First-principles data

chalcopyrite BCuSe2, p-type carriers by PBEsol on HSE06 bands + spin-orbit coupling => drift mobility along the a axis at 300 K 680 cm2/V·s, drift mobility along the c axis at 300 K 1000 cm2/V·s
NdEuCuS3 in Pnma by DFT-r2SCAN => Pugh's ductility index (B/G) 1.77, speed of longitudinal sound waves 4.61 km/s, transverse acoustic velocity 2.62 km/s, mean sound speed 2.91 km/s, characteristic Debye temperature Θ 313 K, κL,min 0.71 W m-1 K-1
ordered Sc7Hf0.5Ti0.5 in No. 38 by DFT-r2SCAN => electron occupation of the 3d subshell per scandium atom 1.9, mean energy of the filled scandium 3d states measured from the Fermi level -0.93 eV, electron occupation of the 5d subshell per hafnium atom 3.2, mean energy of the filled hafnium 5d states measured from the Fermi level -0.99 eV, electron occupation of the 3d subshell per titanium atom 2.8, mean energy of the filled titanium 3d states measured from the Fermi level -0.77 eV
H2Mg9Mo4N16O2W4 in No. 164 by r²SCAN+rVV10 => magnetic moment per atom 0.00 μ_B/atom
CoGa3Zr3 in No. 12 by DFT-r2SCAN => elastic stiffness constant C11 242 GPa, elastic stiffness constant C12 85.3 GPa, elastic stiffness constant C13 51.0 GPa, elastic stiffness constant C22 170 GPa, elastic stiffness constant C23 94.6 GPa, elastic stiffness constant C33 230 GPa
Cd3ZnSe4 in P-43m by r²SCAN+rVV10 => root-mean-square displacement of Cd along one axis at 0 K 0.047 Å, root-mean-square displacement of Zn along one axis at 0 K 0.051 Å, root-mean-square displacement of Se along one axis at 0 K 0.045 Å
AsSe3Tl3 in No. 160 by DFT-r2SCAN => shear modulus of a randomly oriented polycrystal 5.15 GPa, orientation-averaged Young's modulus 14.2 GPa, ν (polycrystalline) 0.373, C11 24.5 GPa, C12 14.9 GPa, C44 6.3 GPa; vs experimental value: C11 = 33.9 GPa (acoustic velocity), C44 = 8.15 GPa (acoustic velocity)
AlBN2 in Pmc21, +0.5% biaxial strain in the (001) plane by r²SCANh => theoretical minimum direct band gap 5.941 eV
Ba2CaN6Tc2 in No. 12 by DFT-r2SCAN => electron effective mass along c 0.70 m0, me* along b 1.4 m0, me* (⊥ bc) 13 m0
Ca8MgCu2 in C2/m by DFT-r2SCAN => theoretical electronic band gap 0.00 eV
MnNi3 in No. 12 by DFT-r2SCAN => ε″ (interband, 3 eV) 14, ε″ (interband, 5 eV) 7.3
Ag6InSb in No. 25 by DFT-r2SCAN => electron occupation of the 4d subshell per silver atom 9.8, mean energy of the filled silver 4d states measured from the Fermi level -5.02 eV, electron occupation of the 5s subshell per indium atom 1.4, mean energy of the filled indium 5s states measured from the Fermi level -5.93 eV, electron occupation of the 5p subshell per indium atom 2.7, mean energy of the filled indium 5p states measured from the Fermi level -3.09 eV
HfS2SnTe2 in No. 10, freestanding sheet, number of layers: 2 by r²SCAN+D3(BJ) => energy of cleavage 0.31 J/m^2
Al5As2InN4 in No. 146, +0.8% (0001) biaxial strain by DFT-r2SCAN => strain component in the direction normal to (0001) -0.467 %
AlTeBr in C2/m by r²SCAN+rVV10 => VB1–VB2 splitting 0.02 eV
diamond cubic Si in Fd-3m, C on Si's site next to Sb on Si's site by DFT-r2SCAN => ε(+/0) − Ev 0.67 eV, ε(0/-) − Ev 0.84 eV